Calculated properties

With r2SCAN+U, we obtain for monoclinic BiCo₃O₈ (No. 12) a Neel temperature of 11 K, a mean field temperature of 18 K, a Curie Weiss temperature of -16 K, a magnon bandwidth of 10 meV, a fastest magnon speed of 5.8 km/s and a slowest magnon speed of 0.96 km/s. With r2SCAN+U, we obtain for orthorhombic RbVF₄ (No. 65) a Neel temperature of 38 K, a mean field temperature of 85 K, a Curie Weiss temperature of -90 K, a magnon bandwidth of 22 meV, a fastest magnon speed of 9.2 km/s and a slowest magnon speed of 0.94 km/s. Calculations on orthorhombic SrCoF₄ (No. 40) with r2SCAN+U yield a Neel temperature of 54 K, a mean field temperature of 136 K, a Curie Weiss temperature of -142 K, a magnon bandwidth of 23 meV and a fastest magnon speed of 9.6 km/s. Calculations on orthorhombic RhIrO₄ (No. 65) with r2SCAN yield a Neel temperature of 38 K, a mean field temperature of 43 K, a Curie Weiss temperature of 13 K, a magnon bandwidth of 78 meV, a fastest magnon speed of 19 km/s and a slowest magnon speed of 15 km/s. With r2SCAN+U, we obtain for Mg2Mn(PO4)2 (P21/c) a Neel temperature of 5.0 K, a mean field temperature of 7.3 K, a Curie Weiss temperature of -8.4 K, a magnon bandwidth of 0.81 meV, a fastest magnon speed of 0.52 km/s and a slowest magnon speed of 0.18 km/s. With r2SCAN+U, we obtain for monoclinic Ca₂CuRh₃O₈ (No. 8) a Neel temperature of 46 K, a mean field temperature of 181 K, a Curie Weiss temperature of 7.6 K, a magnon bandwidth of 128 meV and a fastest magnon speed of 19 km/s. With r2SCAN, we obtain for tetragonal LiTlPdF₆ (No. 102) a Neel temperature of 1.5 K, a mean field temperature of 20 K and a Curie Weiss temperature of -20 K. Calculations on monoclinic TaVO₄ (No. 13) with r2SCAN+U yield a Neel temperature of 20 K, a mean field temperature of 55 K, a Curie Weiss temperature of -47 K, a magnon bandwidth of 15 meV, a fastest magnon speed of 5.3 km/s and a slowest magnon speed of 1.6 km/s. With r2SCAN, we obtain for monoclinic Na₂AgP₂O₇ (No. 15) a Neel temperature of 6.7 K, a mean field temperature of 32 K and a Curie Weiss temperature of -33 K. Calculations on monoclinic PdAu₂F₈ (No. 14) with r2SCAN yield a Neel temperature of 12 K, a mean field temperature of 17 K, a Curie Weiss temperature of -11 K, a magnon bandwidth of 5.5 meV, a fastest magnon speed of 3.0 km/s and a slowest magnon speed of 0.94 km/s. With r2SCAN, we obtain for orthorhombic CuCrHfS₄ (No. 74) a Neel temperature of 69 K, a mean field temperature of 102 K, a Curie Weiss temperature of -2.1 K, a magnon bandwidth of 31 meV, a fastest magnon speed of 6.8 km/s and a slowest magnon speed of 4.2 km/s. With r2SCAN, we obtain for tetragonal Ru₂VGe (No. 123) a Neel temperature of 100 K, a mean field temperature of 132 K, a Curie Weiss temperature of 33 K and a magnon bandwidth of 123 meV. Calculations on monoclinic CaLaMnTiO₆ (No. 7) with r2SCAN+U yield a Neel temperature of 14 K, a mean field temperature of 23 K and a Curie Weiss temperature of -5.2 K. Experimentally, CaLaMnTiO6 (distorted perovskite) has a Curie-Weiss temperature of 100 K (magnetic susceptibility). With r2SCAN, we obtain for BaLa2VO5 (Immm) a Neel temperature of 66 K, a mean field temperature of 343 K and a Curie Weiss temperature of -413 K. With r2SCAN+U, we obtain for monoclinic RbCrUO₆ (No. 14) a Neel temperature of 9.1 K, a mean field temperature of 53 K and a Curie Weiss temperature of 39 K. With r2SCAN, we obtain for TlMnScSe3 (Cmcm) a Neel temperature of 153 K, a mean field temperature of 332 K, a Curie Weiss temperature of -436 K, a magnon bandwidth of 41 meV and a fastest magnon speed of 24 km/s. Calculations on tetragonal RaLaFeO₄ (No. 107) with r2SCAN yield a Neel temperature of 328 K, a mean field temperature of 750 K, a Curie Weiss temperature of -702 K, a magnon bandwidth of 84 meV and a fastest magnon speed of 36 km/s. Calculations on BiCoO(PO4) (P21/c) with r2SCAN+U yield a Neel temperature of 9.9 K, a mean field temperature of 14 K, a Curie Weiss temperature of -6.9 K, a magnon bandwidth of 3.2 meV, a fastest magnon speed of 1.4 km/s and a slowest magnon speed of 0.54 km/s. With r2SCAN, we obtain for tetragonal LiCr₂PaO₈ (No. 119) a Neel temperature of 18 K, a mean field temperature of 23 K, a Curie Weiss temperature of -12 K, a magnon bandwidth of 7.6 meV, a fastest magnon speed of 3.1 km/s and a slowest magnon speed of 2.1 km/s. Calculations on monoclinic V₆Al₂Sn (No. 12) with r2SCAN (remark: The state that began with all its spins parallel has lost its moments, and lies 15 meV per spin above this order in r2SCAN, which is far less than parallel spins do in the model. So its spins don't follow the model, and none of these values can be relied on) yield a Neel temperature of 436 K, a mean field temperature of 708 K, a Curie Weiss temperature of -1350 K, a magnon bandwidth of 428 meV and a fastest magnon speed of 110 km/s. With r2SCAN+rVV10, we obtain for Gd2PoS2 (P-3m1) a Neel temperature of 7.1 K, a mean field temperature of 12 K, a Curie Weiss temperature of -17 K, a magnon bandwidth of 1.1 meV, a fastest magnon speed of 0.60 km/s and a slowest magnon speed of 0.29 km/s. With r2SCAN+U, we obtain for monoclinic MgV₄O₈ (No. 5) a Neel temperature of 78 K, a mean field temperature of 195 K, a Curie Weiss temperature of 37 K, a magnon bandwidth of 144 meV, a fastest magnon speed of 8.5 km/s and a slowest magnon speed of 3.7 km/s. Calculations on monoclinic CuC₄N₂H₄Cl₂ (No. 12) with r2SCAN+rVV10 yield a Neel temperature of 9.2 K, a mean field temperature of 23 K, a Curie Weiss temperature of -23 K, a magnon bandwidth of 12 meV and a fastest magnon speed of 7.3 km/s. Calculations on CuCrSnS4 (Imma) with r2SCAN yield a Neel temperature of 91 K, a mean field temperature of 133 K, a Curie Weiss temperature of -10 K, a magnon bandwidth of 38 meV, a fastest magnon speed of 9.5 km/s and a slowest magnon speed of 5.4 km/s. Calculations on AgHgBr4 (C2/m) with r2SCAN yield a Neel temperature of 47 K, a mean field temperature of 85 K and a magnon bandwidth of 106 meV. Calculations on orthorhombic BaGd₂NiO₅ (No. 71) with r2SCAN+U yield a Neel temperature of 52 K, a mean field temperature of 219 K, a Curie Weiss temperature of -18 K, a magnon bandwidth of 67 meV, a fastest magnon speed of 1.9 km/s and a slowest magnon speed of 0.39 km/s. With r2SCAN+U+rVV10, we obtain for monoclinic Cr₃O₈ (No. 12) a Neel temperature of 4.6 K, a mean field temperature of 11 K and a Curie Weiss temperature of -7.8 K. Calculations on tetragonal CoSb₂O₄ (No. 84) with r2SCAN+U yield a Neel temperature of 32 K, a mean field temperature of 53 K, a Curie Weiss temperature of 16 K, a magnon bandwidth of 16 meV and a fastest magnon speed of 2.1 km/s. In experiments on CoSb2O4 (P42/mbc), the Néel temperature is 79 K. With r2SCAN, we obtain for tetragonal VPd₆Zn (No. 123) a Neel temperature of 229 K, a mean field temperature of 341 K, a Curie Weiss temperature of -223 K, a magnon bandwidth of 177 meV and a fastest magnon speed of 62 km/s. With r2SCAN+U, we obtain for tetragonal potassium tetrafluoromanganate(II) (K₂MnF₄) (No. 139) a Neel temperature of 38 K, a mean field temperature of 93 K, a Curie Weiss temperature of -97 K, a magnon bandwidth of 9.6 meV and a fastest magnon speed of 4.3 km/s. As measured, K2MnF4 (I4/mmm) has a Néel temperature of 43.9 K (magnetic susceptibility). Calculations on FeSn(BO3)2 (P-1) with r2SCAN+U yield a Neel temperature of 2.9 K, a mean field temperature of 3.9 K, a Curie Weiss temperature of -2.4 K, a magnon bandwidth of 0.60 meV, a fastest magnon speed of 0.25 km/s and a slowest magnon speed of 0.16 km/s. Calculations on ZnNiGaO4 (C2/c) with r2SCAN+U yield a Neel temperature of 38 K, a mean field temperature of 47 K, a Curie Weiss temperature of 41 K, a magnon bandwidth of 44 meV, a fastest magnon speed of 4.0 km/s and a slowest magnon speed of 2.6 km/s.